First-principles data

At the r²SCAN level, La2Pt6AlGe in C2/m shows an E_form of -1.00 eV atom⁻¹. At the r²SCAN level, La2IrAg in Pnma shows a CIELAB lightness L* of 75, a CIELAB red-green coordinate a* of 0.00, a CIE 1976 b* coordinate of -1 and a CIELAB chroma C* of 1. According to r2SCAN+rVV10, PaHTeS in R3m has an E_hull of 0.0 meV atom⁻¹, an E_coh of 4.88 eV atom⁻¹, a crystal density of 7.28 g/cm3 and a ΔEf with SOC of -1.214 eV atom⁻¹. At the r²SCAN level, UIr3 in Pm-3m shows a net spin moment of 0.13 Bohr magnetons per atom. At the r²SCAN level, SrP5 in Pnma shows a reflectivity at 450 nm of 38 %, a reflectivity at 550 nm of 36 %, a reflectivity at 633 nm of 37 % and a reflectivity at 650 nm of 38 %. According to r²SCAN, Hf2Co7 in Fmmm has a net spin moment of 1.08 Bohr magnetons per atom. At the r²SCAN level, dimanganese nitride (Mn2N) in P6_3/mmc ((0001) biaxial strain, ε = +1.2%) shows a minimum optical phonon frequency ω_min at the Γ point (imaginary modes negative) of 167.0 cm⁻¹. At the r2SCAN+DMFT at 600 K with a fixed double counting level, KNaTi2Te4 in P-3m1 (double counting: fixed, bands: r2scan, kelvin: 600) shows a magnetic-ion contribution to the states at the poorer edge of the DMFT gap (0 if there is no gap or a wide band sets it) of 0.00 %. According to r²SCAN, VMoC in P2_1/c has an atomic volume of 11.6 Å³/atom. According to BLYP, strontium lithium nitridoaluminate (LiSrAl3N4) in P-1 has an atomic volume of 12.0 Å³/atom. At the r²SCAN level, Cs2BaP2O7 in P2_1/c shows a hole mass along the b-axis of 11 mₑ, a hole effective mass at 7 degrees from the direction perpendicular to the bc plane of 11 mₑ and an effective hole mass along a direction tilted 7° from the c axis of 21 mₑ. At the r2SCAN + spin-orbit coupling level, hole carriers in Li2In2SiS6 in Cc shows a S at carrier concentration 1e+18 cm⁻³ and T = 600 K of 701 uV/K, a S at carrier concentration 1e+19 cm⁻³ and T = 600 K of 503 uV/K, a S at carrier concentration 1e+20 cm⁻³ and T = 600 K of 308 uV/K and a S at carrier concentration 1e+21 cm⁻³ and T = 600 K of 129 uV/K. At the r²SCAN level, the (100) facet of Zr3Fe in C2/m (outermost layer Zr, subsurface 2 Zr) shows a specific surface energy of 1.41 J/m². At the r2SCAN + spin-orbit coupling level, shandite-type Pd3Pb2S2 (remark: The undoped crystal's own electrons and holes change the coefficient by 10 μV/K or more up to 10²¹ per cm³ at 300 K, up to 10²¹ at 600 K and up to 10²¹ at 900 K, and the second set's often at heavier doping and lower temperature too. Those values, of which some even have their sign reversed, hang on the overlap, and on giving electrons and holes the same relaxation time. r2SCAN can close a real gap) shows a S (undoped, 300 K) of -19 uV/K, a S (undoped, 600 K) of -32 uV/K and a S (undoped, 900 K) of -38 uV/K. At the r²SCAN level, NaClO2 in C2/c shows an atomic volume of 14.7 Å³/atom. At the HSE06+D3 level, C6H12As2O8 in P-1 shows an atomic volume of 11.1 Å³/atom. At the PET-OMat-S (machine-learned potential) level, lucabindiite (KAs4O6Cl) shows an atomic volume of 19.1 Å³/atom. Measurements on it find a volume of 17.68 Å³/atom (diffraction). According to HSE06+D3, diarsenic trioxide (As2O3) in R3m (-2% uniaxial strain parallel to [1-100]) (remark: doubtful: two programs disagree under rVV10) has a c lattice constant of 11.45 Å. At the r²SCAN level, ScNi5B2 in Immm (remark: metallic, and in good metals electrons carry most of the heat) shows a B/G of 2.22, a longitudinal wave velocity of 6.89 km s⁻¹, a transverse sound velocity of 3.66 km s⁻¹, a vm of 4.09 km s⁻¹, a Debye temperature of 557 K and a minimum phonon thermal conductivity of 1.7 W/(m K). According to B3LYP, yttrium orthoaluminate perovskite has a stiffness matrix element C33 of 376 GPa, a stiffness matrix element C44 of 141 GPa and a stiffness matrix element C66 of 165 GPa. At the r²SCAN level, LaPtZn2Al in Imm2 shows an ε″ (interband, 0.5 eV) of 72, an ε″ (interband, 0.75 eV) of 64, an ε″ (interband, 1 eV) of 45, an ε″ (interband, 1.25 eV) of 28, an ε″ (interband, 1.5 eV) of 20 and an ε″ (interband, 2 eV) of 11. At the r²SCAN level, ScTaN2 in R3m shows a DOS(EF) of 0.004 per eV per atom. According to r²SCAN, Mg14MnFeO16 in Pmmm has an average manganese spin moment with its induced spin polarisation included of 4.91 Bohr magnetons and an average iron spin moment with its induced spin polarisation included of 3.91 Bohr magnetons. At the r2SCAN+rVV10 level, C6H4Cl2CuN2 in P2_1/c shows an average Bader volume of Cu of 10.7 Å³, an average Bader volume of C of 10.5 Å³, an average Bader volume of N of 17.8 Å³, an average Bader volume of H of 5.6 Å³ and an average Bader volume of Cl of 27.5 Å³. According to r2SCAN+rVV10, FeOCl-type titanium nitride iodide (T/K = 300) has a 100 × F_cubic/F_harmonic at classical thermal displacements of 15, a percent 4-phonon contribution to τ⁻¹ of heat-carrying phonons of 11 and a percentage contribution of tunneling to thermal conductivity of 1. According to HSE06, Hf3Sb in Pm-3n (remark: without LO-TO splitting) has a highest Γ-point phonon frequency of 209 cm⁻¹. According to r²SCAN, the (100) facet of α-strontium cyanamide in Pnma (outermost layer N, subsurface C, from the bulk band edges) has an E_vac − E_VBM of 5.00 eV. According to r²SCAN, Zr3Ta4C7 in R3m has an atomic volume of 11.9 Å³/atom. According to Hartree-Fock+SOC, lithium tetraiodoaluminate (LiAlI4) in I-4 ((100) biaxial strain, ε = -0.5%) has a minimum optical phonon frequency ω_min at the Γ point (imaginary modes negative) of 23.57 cm⁻¹. According to r2SCAN+rVV10 with HSE06 band edges, Cmcm ZrTe5(021) on I-4 BAsO4(100) (remark: this method failed a lab check: a barrier's change between two metals on one substrate) has a ΦBn of 1.52 eV and a ΦBp of 5.23 eV. At the BEEF-vdW, with its ensemble's spread level, CoS2 in Pa-3 shows an E_form of -0.30 eV atom⁻¹. Measurements on it find a formation enthalpy of -153 kJ/mol. At the r2SCAN with HSE06 band edges level, vanadium at the Mg position in CuMg2AlSe4 in I-42m (growth conditions giving the lowest defect formation energy) (remark: further charges may be stable) shows a formation energy E_f of the defect with charge +3 for a Fermi level at the top of the valence band of 0.60 eV, a formation energy E_f of the defect with charge +2 for a Fermi level at the top of the valence band of 0.33 eV, a formation energy E_f of the defect with charge +1 for a Fermi level at the top of the valence band of -0.24 eV, a formation energy E_f of the defect with charge 0 for a Fermi level at the top of the valence band of 1.17 eV and a formation energy E_f of the defect with charge -1 for a Fermi level at the top of the valence band of 4.11 eV.